Computed values

DFT (PBEsol) predicts that Ru (at a pressure of 9 GPa) has a mean density of states in a window of roughly ±0.2 eV centred on E_F of 0.737 states/eV per atom, an average v_F of 7.229 10⁵ m/s, a Voigt–Reuss–Hill shear modulus of 232.3 GPa, a VRH Young's modulus of 582.4 GPa, a C11 of 695.5 GPa and a C12 of 242.5 GPa. Measurements on Ru (P63/mmc) at ambient pressure find a shear modulus of 172 GPa. Measurements on Ru (hcp, P63/mmc) at ambient pressure find a Young's modulus of 414 GPa (293 K, static), a C11 of 562.6 GPa and a C12 of 187.8 GPa (single crystal, 298 K, adiabatic).
DFT (PBEsol) predicts that VTaNbC3 (space group I4mm) (in the TiTaNbC3 lattice) has a mean density of states in a window of roughly ±0.2 eV centred on E_F of 0.434 states/eV per atom.
DFT (PBE) gives TiV2CN2 (space group P-6m2) a mean density of states in a window of roughly ±0.2 eV centred on E_F of 0.619 states/eV per atom, a DOS spin polarization near E_F of -12.20 % and a largest atomic spin magnetic moment of 0.567 μB.
DFT (PBE) gives PdIn (space group Pm-3m) a mean density of states in a window of roughly ±0.2 eV centred on E_F of 0.380 states/eV per atom and an average v_F of 9.362 10⁵ m/s.
DFT (PBE) gives delta′-NbN (space group P63/mmc) (-2.4% (0001) biaxial strain) a mean density of states in a window of roughly ±0.2 eV centred on E_F of 0.174 states/eV per atom and an average v_F of 4.686 10⁵ m/s.
DFT (PBE) predicts that RuIr (space group P-3m1) has a mean density of states in a window of roughly ±0.2 eV centred on E_F of 0.865 states/eV per atom, an average v_F of 5.304 10⁵ m/s, a Drude ħω_p (rms average over x, y and z) of 8.003 eV, a ħω_p,ab of 8.419 eV, a c-axis Drude plasma frequency of 7.100 eV and a bulk resistivity × MFP, directional mean of 5.125 10⁻¹⁶ Ω m².
PBE+D3(BJ) gives K (space group Im-3m) (at a pressure of 2 GPa) a mean density of states in a window of roughly ±0.2 eV centred on E_F of 0.679 states/eV per atom, an average v_F of 8.126 10⁵ m/s, a Drude ħω_p (rms average over x, y and z) of 4.674 eV and a bulk resistivity × MFP, directional mean of 17.82 10⁻¹⁶ Ω m². Experiment gives K (Im-3m) at ambient pressure a plasma energy of 3.84 eV (300 K, extrapolated from infrared, Drude fit from infrared).
PW91 gives ZrHfC2 (space group P-6m2) a mean density of states in a window of roughly ±0.2 eV centred on E_F of 0.157 states/eV per atom and an average v_F of 6.163 10⁵ m/s.
optB88-vdW gives cubic Laves phase Al2La (space group Fd-3m) a mean density of states in a window of roughly ±0.2 eV centred on E_F of 0.621 states/eV per atom.
WC predicts that ScAuGe (space group P63mc) (at a pressure of 5 GPa) (remark: doubtful) has a mean density of states in a window of roughly ±0.2 eV centred on E_F of 0.189 states/eV per atom.
DFT (PBEsol) predicts that BaSi (space group Cmcm) has a mean density of states in a window of roughly ±0.2 eV centred on E_F of 0.343 states/eV per atom, a Voigt–Reuss–Hill shear modulus of 19.02 GPa, a VRH Young's modulus of 48.57 GPa, an isotropic Poisson ratio (VRH) of 0.277, a longitudinal wave speed c_L in a polycrystal of 3.677 km/s and an aggregate shear-wave velocity V_S of 2.043 km/s.
DFT-LDA predicts that Al3N2As (space group P3m1) has a mean density of states in a window of roughly ±0.2 eV centred on E_F of 0.214 states/eV per atom.
DFT (PBEsol) gives TiH2 (space group I4/mmm) (in the ZrH2 lattice) a mean density of states in a window of roughly ±0.2 eV centred on E_F of 0.397 states/eV per atom, an average v_F of 2.361 10⁵ m/s, a Drude ħω_p (rms average over x, y and z) of 2.689 eV, a ħω_p,ab of 2.618 eV, a c-axis Drude plasma frequency of 2.826 eV and a bulk resistivity × MFP, directional mean of 20.32 10⁻¹⁶ Ω m².
DFT (PBEsol) gives alpha-Ti (space group P63/mmc) a mean density of states in a window of roughly ±0.2 eV centred on E_F of 1.056 states/eV per atom, an average v_F of 2.618 10⁵ m/s, a Voigt–Reuss–Hill shear modulus of 45.18 GPa, a VRH Young's modulus of 120.4 GPa, a C11 of 179.4 GPa and a C12 of 92.91 GPa. When it is measured, the shear modulus is 45.6 GPa (α), the Young's modulus is 116 GPa (ultrasonic pulse-echo), the C11 is 160 GPa (experimental value quoted from Landolt-Börnstein) and the C12 is 92 GPa (hcp).
DFT (PBEsol) gives TiAgIr2 (space group P4/mmm) (in the TiAgAl2 lattice) a mean density of states in a window of roughly ±0.2 eV centred on E_F of 0.860 states/eV per atom, an average v_F of 2.867 10⁵ m/s, a Drude ħω_p (rms average over x, y and z) of 4.018 eV, a ħω_p,ab of 4.368 eV, a c-axis Drude plasma frequency of 3.204 eV and a bulk resistivity × MFP, directional mean of 10.49 10⁻¹⁶ Ω m².
optB86b-vdW gives B2 WMo (space group Pm-3m) a mean density of states in a window of roughly ±0.2 eV centred on E_F of 0.535 states/eV per atom, a Drude ħω_p (rms average over x, y and z) of 7.480 eV and a bulk resistivity × MFP, directional mean of 7.048 10⁻¹⁶ Ω m².